{"formula": "PdVS2", "sg": "P-6m2", "case": "(10-11) surface, ending in S over V", "xc": "DFT-r2SCAN", "electron work function [eV]": 4.7}
{"formula": "NiMoO4 (nickel(II) molybdate)", "sg": "Cmcm", "xc": "DFT-HSE06", "maximum site-projected spin moment [μB]": 1.755, "measured": "NiMoO4 (C2/m): ordered moment = 1.45 μB (for Ni, 1.5 K, neutron powder diffraction)"}
{"formula": "C2H4O2", "sg": "Pna21", "xc": "r2SCAN+rVV10", "11 component of the elastic stiffness tensor in Voigt notation [GPa]": 23.7, "12 component of the elastic stiffness tensor in Voigt notation [GPa]": 8.3, "13 component of the elastic stiffness tensor in Voigt notation [GPa]": 10.1, "22 component of the elastic stiffness tensor in Voigt notation [GPa]": 16.1, "23 component of the elastic stiffness tensor in Voigt notation [GPa]": 9.7, "33 component of the elastic stiffness tensor in Voigt notation [GPa]": 16.2}
{"formula": "Cd2Zn2TeSe3", "sg": "C2", "xc": "r2SCAN and r2SCAN+rVV10", "remark": "signs depend on the cell's orientation", "electro-optic coefficient r32 [pm/V]": 2.81, "electro-optic coefficient r43 [pm/V]": 2.78, "electro-optic coefficient r61 [pm/V]": -2.57, "electro-optic coefficient r12 [pm/V]": -2.44, "electro-optic coefficient r41 [pm/V]": 2.14, "electro-optic coefficient r52 [pm/V]": 2.03}
{"formula": "a-TiNbLaOx (Ti:Nb:La = 62:24:14)", "xc": "r2SCAN+rVV10", "remark": "a learned potential made the glass", "specific heat capacity in the harmonic approximation at 100 K [kJ/(kg K)]": 0.209, "specific heat capacity in the harmonic approximation at 150 K [kJ/(kg K)]": 0.327, "specific heat capacity in the harmonic approximation at 200 K [kJ/(kg K)]": 0.419, "specific heat capacity in the harmonic approximation at 250 K [kJ/(kg K)]": 0.489, "specific heat capacity in the harmonic approximation at room temperature [kJ/(kg K)]": 0.540, "specific heat capacity in the harmonic approximation at 400 K [kJ/(kg K)]": 0.607}
{"formula": "Mg16InAl12", "sg": "Cm", "xc": "DFT-r2SCAN", "ρλ along the worst axis [×10⁻¹⁶ Ω m²]": 21.1}
{"formula": "Nb2Ru3In2", "sg": "R-3m", "xc": "DFT-r2SCAN", "spectral position of the reflectivity minimum [nm]": 570, "R at the reflectance dip [%]": 49}
{"formula": "CaPtInSn", "sg": "Cmc2_1", "xc": "DFT-r2SCAN", "CIELAB lightness L*": 76, "CIE a*": 3, "colour coordinate b*": -4, "metric chroma C*_ab": 5}
{"formula": "Y2Ga", "sg": "Pnma", "case": "(110)-oriented surface", "xc": "r2SCAN+rVV10", "surface energy [J/m2]": 1.3}
{"formula": "CdPtCl6", "sg": "P-31c", "case": "at 300 K", "xc": "r2SCAN+rVV10", "cubic force at classical thermal amplitudes (% of harmonic)": 17, "100 × τ_4ph⁻¹/τ_total⁻¹ for heat-carrying modes": 24, "percentage of κ_lat carried by phonon coherences": 7}
{"formula": "Fe3Pt", "sg": "P4/mmm", "xc": "DFT (LDA)", "density of electronic states g(E) within roughly 0.2 eV on either side of the Fermi level [states/eV per atom]": 0.954, "spin polarization near the Fermi level [%]": -58.85, "maximum site-projected spin moment [μB]": 2.752, "measured": "Fe3Pt (Cu3Au type, Pm-3m): ordered moment = 2.7 μB (for Fe, 4.2 K, atomically ordered)"}
{"formula": "Ba2Y3Si2O8F5", "sg": "Pba2", "xc": "DFT-r2SCAN", "index of refraction for a-polarized light": 1.694, "refractive index for light polarized along the b axis": 1.720, "n_c": 1.682}
{"formula": "YPdPtZn", "sg": "R3m", "xc": "DFT-r2SCAN", "number of 3d electrons per zinc atom in filled states": 10, "E_F-referenced center of mass of the occupied Zn 3d partial DOS [eV]": -7.31}
{"formula": "A7 elemental antimony", "xc": "DFT-r2SCAN", "remark": "doubtful", "density of electronic states g(E) within roughly 0.4 eV on either side of the Fermi level [states/eV per atom]": 0.128}
{"formula": "La5Ga2Te2", "sg": "Cmce", "xc": "r2SCAN+rVV10", "44 component of the elastic stiffness tensor in Voigt notation [GPa]": 26.0, "55 component of the elastic stiffness tensor in Voigt notation [GPa]": 24.9, "66 component of the elastic stiffness tensor in Voigt notation [GPa]": 11.1}
{"formula": "ZrSeHI", "sg": "Cm", "xc": "PET-OMAD-S+D3(BJ) (machine-learned potential)", "mean atomic volume [Å³/atom]": 19}
{"formula": "Pb6CdSTe6", "sg": "R3m", "case": "-1.5% biaxial strain in the (0001) plane", "xc": "DFT-HSE06", "calculated electronic band gap [eV]": 0.8}
{"formula": "NiPtAl2", "sg": "Fm-3m", "case": "on the lattice of NiCuAl2", "xc": "DFT-PBEsol", "net magnetic moment μ [Bohr magnetons per atom]": 0.0}
{"formula": "Ne (neon)", "sg": "Im-3m", "case": "+3% biaxial strain in the (001) plane", "xc": "rVV10", "conduction-band effective mass [m_0]": 0.75, "measured": "unstrained Ne (solid, Fm-3m): electron mass = 0.5 m_e (from Wannier series of methyl iodide impurity, impurity absorption spectra)"}
{"formula": "Y4Sc2C3S3", "sg": "C2/c", "xc": "DFT-r2SCAN", "11 component of the elastic stiffness tensor in Voigt notation [GPa]": 225, "12 component of the elastic stiffness tensor in Voigt notation [GPa]": 64.4, "13 component of the elastic stiffness tensor in Voigt notation [GPa]": 53.1, "22 component of the elastic stiffness tensor in Voigt notation [GPa]": 226, "23 component of the elastic stiffness tensor in Voigt notation [GPa]": 52.4, "33 component of the elastic stiffness tensor in Voigt notation [GPa]": 242}
{"formula": "CeRu3Si2", "sg": "P6/mmm", "xc": "DFT-r2SCAN", "density of electronic states at ε_F [per eV per atom]": 0.90}
{"formula": "bilayer GaGeS", "xc": "r2SCAN+rVV10", "k_n [GPa/nm]": 45.2, "tangential stiffness [GPa/nm]": 14.5, "vertical distance between the layers' facing surface atoms [Å]": 3.133}
{"formula": "C8H18N2NiO6", "sg": "P2_1", "xc": "DFT-HSE06", "calculated smallest direct gap [eV]": 6.10}
{"formula": "Ag2SnSiTe4", "sg": "Fmm2", "xc": "r2SCAN + SOC", "remark": "The undoped crystal's own electrons and holes change the coefficient by 10 μV/K or more up to 10¹⁸ per cm³ at 600 K and up to 10¹⁹ at 900 K, and the second set's often at heavier doping and lower temperature too. Those values, of which some even have their sign reversed, hang on the gap, and on giving electrons and holes the same relaxation time. r2SCAN usually makes a gap too narrow. HSE06 gives these bands a gap of 0.70 eV", "S_undoped(300 K) with DOS scattering [μV/K]": -638, "S_undoped(600 K) with DOS scattering [μV/K]": -355, "S_undoped(900 K) with DOS scattering [μV/K]": -244}
{"formula": "Ta3Nb5Au2", "sg": "Amm2", "case": "at 8 GPa", "xc": "DFT-r2SCAN", "remark": "without LO-TO splitting", "ω_max(Γ) [cm^-1]": 235}
{"formula": "V2Co4Ni3", "sg": "C2/m", "xc": "DFT-r2SCAN", "44 component of the elastic stiffness tensor in Voigt notation [GPa]": 149, "55 component of the elastic stiffness tensor in Voigt notation [GPa]": 79.1, "66 component of the elastic stiffness tensor in Voigt notation [GPa]": 152, "15 component of the elastic stiffness tensor in Voigt notation [GPa]": 54.3, "25 component of the elastic stiffness tensor in Voigt notation [GPa]": -5.2, "35 component of the elastic stiffness tensor in Voigt notation [GPa]": -44.9}
{"formula": "Ti4GeSi", "sg": "P4/mcc", "case": "(101)-oriented surface, 5.8 Å film", "xc": "DFT-PBEsol", "density of electronic states g(E) within roughly 0.2 eV on either side of the Fermi level [states/eV per atom]": 1.123}
{"formula": "Mg2RhAl3", "sg": "R-3m", "case": "at 5 GPa", "xc": "DFT-r2SCAN", "density of electronic states g(E) within roughly 0.2 eV on either side of the Fermi level [states/eV per atom]": 0.295}
{"formula": "La2Rh2In", "sg": "P4/mbm", "case": "Ce(La), 1 in 12", "xc": "SOGGA", "density of electronic states g(E) within roughly 0.4 eV on either side of the Fermi level [states/eV per atom]": 0.728}
{"formula": "Ca2MnN3", "sg": "P-1", "xc": "DFT-r2SCAN", "average self-force constant of Ca [N/m]": 108, "average self-force constant of Mn [N/m]": 548, "average self-force constant of N [N/m]": 220}
{"formula": "Tl2YScS4", "sg": "P2/m", "xc": "DFT-HSE06", "calculated smallest direct gap [eV]": 2.01, "calculated band gap with SOC [eV]": 1.34, "calculated SOC-corrected minimum direct gap [eV]": 1.88}
{"formula": "MgVGe", "sg": "P4/nmm", "xc": "DFT-r2SCAN", "largest sphere-integrated spin magnetisation [μB]": 1.11}